First-principles data

TbYO₂Te [P2₁/m, no. 11] | DFT-HSE06 (remark: 4f levels left out) | calculated direct band gap: 3.21 eV | calculated band gap in the presence of spin-orbit coupling: 2.56 eV | calculated SOC-corrected minimum direct gap: 3.13 eV
Mg₂InSbN₄ [Pmn2₁, no. 31] | DFT-HSE06 | calculated direct band gap: 2.24 eV
Sr₂Ti₆O₁₁N₂ [C2/m, no. 12] | DFT-HSE06 | calculated direct band gap: 3.24 eV | calculated band gap in the presence of spin-orbit coupling: 3.24 eV
SrCa₂CdBr₈ (strontium calcium cadmium bromide) [P2/m, no. 10] | DFT-HSE06 | calculated direct band gap: 4.45 eV | calculated band gap in the presence of spin-orbit coupling: 4.31 eV | calculated SOC-corrected minimum direct gap: 4.31 eV
Yb₂Zn(SO₄)₂(TeO₃)₂ [P1̄, no. 2] | DFT-HSE06 | calculated direct band gap: 4.51 eV
BaAg(SeO3)2 [C2/c] | DFT-r2SCAN | calculated direct band gap: 0.54 eV
Cu₂NiTeO₆ [I2₁2₁2₁, no. 24] | r2SCAN+U | calculated direct band gap: 1.74 eV
C₅H₈N₆O [P1̄, no. 2] | DFT-HSE06 | calculated direct band gap: 4.23 eV | calculated band gap in the presence of spin-orbit coupling: 4.16 eV
Dy₄GaSbS₉ [Aea2, no. 41], at the r2SCAN geometry | CAM-B3LYP (remark: 4f levels left out) | calculated direct band gap: 5.96 eV; vs lab value: band gap = 2.58 eV (orthorhombic)
CaCoF₄ (calcium cobalt fluoride) [I4₁/a, no. 88] | DFT-HSE06 | calculated direct band gap: 5.90 eV
IrGaSi (iridium gallium silicide) [Cmce, no. 64] | DFT-HSE06 | calculated direct band gap: 0.43 eV
Sr₂PuRuO₆ (strontium plutonium ruthenium oxide) [P2₁/c, no. 14] | r2SCAN+U | calculated direct band gap: 0.33 eV | calculated band gap in the presence of spin-orbit coupling: 0.16 eV
Ag₂HgSeCl₂ [Cmc2₁, no. 36] | DFT-HSE06 | calculated direct band gap: 2.62 eV | calculated band gap in the presence of spin-orbit coupling: 2.24 eV | calculated SOC-corrected minimum direct gap: 2.62 eV
NaSi [C2/c] | DFT-HSE06 | calculated direct band gap: 1.77 eV | calculated band gap in the presence of spin-orbit coupling: 1.67 eV
Li₂UF₅ (lithium uranium fluoride) [Pmmn, no. 59] | DFT-HSE06 | calculated direct band gap: 2.81 eV
SrGa2Te4 [Fddd] | r2SCANh | calculated direct band gap: 1.69 eV | calculated band gap in the presence of spin-orbit coupling: 1.48 eV | density: 5.18 g cm⁻³ | energy relative to the most stable decomposition products: -23 meV per atom; vs lab value: SrGa2Te4 (I4/mcm): band gap = 0.93 eV (powder, 295 K, diffuse reflectance)